hcp Ni; SevenNet-0 (machine-learned potential); volume: 10.8 Å³/atom; vs experimental value: Ni (Fm-3m): volume 10.94 Å³/atom (diffraction)
Li2PbO2 (Pm); DFT-r2SCAN; volume: 13.9 Å³/atom
MgNi2As2 (I4/mmm); DFT-r2SCAN; volume: 15.4 Å³/atom
K3Bi4Te8 (P-3m1); DFT-r2SCAN; volume: 36.8 Å³/atom
GaAlSb2 (P-4m2), +2.25% biaxial strain in the (001) plane; PET-OMat-S+D3(BJ) (machine-learned potential); volume: 29.6 Å³/atom
Mn12F23 (Cmmm); r2SCAN+U+rVV10; volume: 13.3 Å³/atom
K3P (Fm-3m); WC; volume: 30.1 Å³/atom
SbOBr (P2_1/m); r2SCAN+D4; volume: 24.9 Å³/atom